Simulation summary

HSE06 predicts that monoclinic Rb2BaO2 in P21/c, #14 has a computed least direct gap of 2.78 eV.

r2SCAN gives monoclinic Ga2Se3 (+1.6% biaxial strain in the (001) plane) a lattice constant a of 6.830 Å, a lattice constant b of 12.00 Å, a lattice constant c of 6.675 Å, a density of 4.833 g/cm³, a mean distance to the nearest neighbour of 2.389 Å and a shortest distance from Ga to its first shell of neighbours of 2.344 Å. Measurements on Ga2Se3 (Cc) find a = 6.661, b = 11.652, c = 6.649 Å (X-ray powder diffraction, on the paper's own axes).

r2SCAN gives monoclinic Y2Pd2Al in C2/c, #15 a reflectance (450 nm) of 43 %, a reflectance (550 nm) of 59 %, a reflectance (633 nm) of 65 % and a reflectance (650 nm) of 66 %.

SevenNet-0 (machine-learned potential) gives monoclinic ordered Cd0.25Hg0.25Zn0.5Te in Cm, #8 a volume of 33 Å³ per atom.

r2SCAN gives TmNiGa in Pnma a field gradient Vzz (Ni) of 4.15 ×10²¹ V/m², a field gradient's asymmetry (Ni) of 0.48, a quadrupole coupling size (Ni) of 16.3 MHz, a highest NQR line (Ni) of 8.44 MHz, a field gradient Vzz (Ga) of 6.13 ×10²¹ V/m² and a field gradient's asymmetry (Ga) of 0.07.

r2SCAN predicts that orthorhombic Rh5Al2Si in Pbam, #55 has an elastic constant (C44) of 123 GPa, an elastic constant (C55) of 130 GPa and an elastic constant (C66) of 98.0 GPa.

r2SCAN+rVV10 gives yellow-phase CsSnI3 in Pnma a bulk modulus of 16 GPa.

r2SCAN+rVV10 with HSE06 band edges predicts that an I dopant on a Te site in rhombohedral GaGeTe in R-3m, #166 (in the growth that favours it most) has a formation energy with Fermi level at valence band top (charge +1) of 0.84 eV, a formation energy with Fermi level at valence band top (charge 0) of 1.70 eV and a formation energy with Fermi level at valence band top (charge -1) of 2.30 eV.